Calculated properties

Si4GeC2Sn in Pm, Pm order with 71% unlike pairs | GFN1-xTB (tight binding) | calculated E_gap 0.00 eV
In4SnPb3 in I-42m | MACE-MPA-0 (machine-learned potential) (remark: doubtful: the cell and its end members may not have kept one structure) | mixing energy relative to InSn and InPb in the I-4m2 structure -2.675 meV atom⁻¹
antifluorite lithium sulphide in Fm-3m, at p = 20 GPa | PET-OMAD-S (machine-learned potential) | GH 54.38 GPa | Young's modulus E in the Hill approximation 142.4 GPa | elastic modulus C11 185.7 GPa | elastic modulus C12 94.32 GPa | elastic modulus C44 61.09 GPa | νH 0.310
NdRh6InB2 in Fm-3m | r2SCAN | energy relative to the most stable decomposition products 31 meV atom⁻¹ | N(EF) 0.64 per eV per atom
AgAl5 in C2/m | r²SCAN+rVV10 | calculated E_gap 0.00 eV
B1 niobium monocarbide, biaxially strained by +1% in the (001) plane | PBEsol | calculated density 7.778 g/cm3 | mean nearest-neighbour distance 2.218 Å | minimum distance from Nb to its nearest neighbors 2.218 Å | longest Nb–neighbour distance in the first coordination sphere 2.247 Å | strain perpendicular to the (001) plane -0.315 %; vs measured: unstrained NbC (B1 (NaCl), Fm-3m): density = 7.79 g/cm³
Rb2KAu7 in P3m1 | r2SCAN | calculated density 9.92 g/cm3 | energy relative to the most stable decomposition products 51 meV atom⁻¹ | cohesive energy of the solid 2.90 eV atom⁻¹ | N(EF) 0.24 per eV per atom
LAO in P-6m2 | PET-OMat-S (machine-learned potential) | mean atomic volume 16.7 A^3/atom; vs measured: LaAlO3 (Pm-3m): volume = 11.11 Å³/atom (diffraction)
FeNi in R-3m | r2SCAN | calculated density 8.48 g/cm3 | energy relative to the most stable decomposition products 107 meV atom⁻¹ | cohesive energy of the solid 4.66 eV atom⁻¹ | N(EF) 0.92 per eV per atom; vs measured: FeNi (tetrataenite, P4/mmm): density = 8.28 g/cm³
NaTlO2 in R-3m, at p = 4.5 GPa | PBEsol (remark: without LO-TO splitting) | top zone-centre optical mode 441 cm-1
ScLuO3 in R-3c | PBEsol (remark: doubtful) | harmonic mean of the directional hole effective masses 0.738 m₀
Mo2ZrTiN4 in P4mm | SevenNet-l3i5 (machine-learned potential) | lowest q = 0 optical phonon frequency ν_opt (minus sign if imaginary) -133.9 cm-1
3C-gallium(III) phosphide, biaxially strained by -0.8% in the (001) plane | revTPSS | mean atomic volume 20.1 A^3/atom; vs measured: unstrained GaP (F-43m): volume = 20.24 Å³/atom (diffraction)
CaZn2As2 in P-3m1 | PBE | mean atomic volume 21.4 A^3/atom; vs measured: volume = 21.03 Å³/atom (diffraction)
Ba2La2NiTe2O12 in R-3 | r²SCAN+U | calculated density 6.76 g/cm3 | energy relative to the most stable decomposition products -7 meV atom⁻¹
tetragonal PTO in P4mm | r²SCAN+rVV10 | mean atomic volume 12.7 A^3/atom; vs measured: volume = 12.67 Å³/atom (158 K, diffraction)
TiAgAl2 in I-4m2 | PET-OMat-S (machine-learned potential) (remark: without LO-TO splitting) | top zone-centre optical mode 302 cm-1
PbO2 in P-3m1 | r²SCAN+rVV10 | calculated density 9.25 g/cm3 | energy relative to the most stable decomposition products 157 meV atom⁻¹ | cohesive energy of the solid 3.81 eV atom⁻¹; vs measured: PbO2 (P42/mnm): density = 9.3 g/cm³ (specific gravity), cohesive energy = 232 kcal/mol
Na2Sr2TeS4 in C2/m | r2SCAN | E_f -1.45 eV atom⁻¹
Ti2RuAl in P4/mmm, fixed Ti2RuCu cell | PBE+SOC | calculated E_gap 0.00 eV
zinc-blende ZnTe, +1% biaxial (001) strain at constant perpendicular cell length | PBEsol | calculated Eg^dir 1.148 eV; vs measured: unstrained ZnTe (sphalerite, F-43m): band gap = 2.25 eV (at Γ)
Er(OH)2Cl in P21/m | vdW-DF-cx (remark: 4f levels left out) | exfoliation energy normalised by in-plane area 48.0 meV Å⁻² | IP of the freestanding monolayer 7.29 eV | calculated monolayer Eg,dir − Eg 0.00 eV | calculated band gap increase from bulk to freestanding monolayer -0.39 eV | vacuum level difference across the freestanding monolayer 0.00 eV
TlBiSI2 in P21/m | rev-vdW-DF2 | calculated monolayer Eg,dir − Eg 0.00 eV | IP of the freestanding monolayer 6.35 eV | vacuum level difference across the freestanding monolayer 0.00 eV | calculated band gap increase from bulk to freestanding monolayer 0.11 eV | net magnetic moment per unit area of a freestanding monolayer 0 μB per nm²
MgPd2Sn2 in Pmmn | r2SCAN | calculated density 8.01 g/cm3 | energy relative to the most stable decomposition products -5 meV atom⁻¹ | cohesive energy of the solid 3.84 eV atom⁻¹ | N(EF) 0.29 per eV per atom
3R graphite (carbon), 2D sheet, thickness of 3 layers | LDA | cleavage energy Ecl 0.16 J/m^2
zinc-blende aluminium phosphide, biaxially strained by +1.6% in the (001) plane | GFN1-xTB (tight binding) | lowest q = 0 optical phonon frequency ν_opt (minus sign if imaginary) 357.4 cm-1
Cs2AgHgBr6 in I4/mmm | r²SCAN with the coupling to phonons | r2SCAN Sommerfeld coefficient 17.02 mJ/(mol K²)
Pd4ZrSi in P-6 | r2SCAN | E_f -0.63 eV atom⁻¹
ilmenite-type magnesium metagermanate, at p = 12 GPa | LDA | harmonic mean of the directional hole effective masses 1.939 m₀
Hf4Zr5N9 in I4/mmm | r2SCAN | E_f -1.92 eV atom⁻¹
TaVN in P3m1, fixed TaVC cell | r2SCAN | ρ0λ within the basal plane 10.08 10⁻¹⁶ Ω m² | bulk resistivity × MFP, c direction 9.296 10⁻¹⁶ Ω m²
TaCuAl in Cmcm | PBE | total magnetic moment per atom 0.00 μB/atom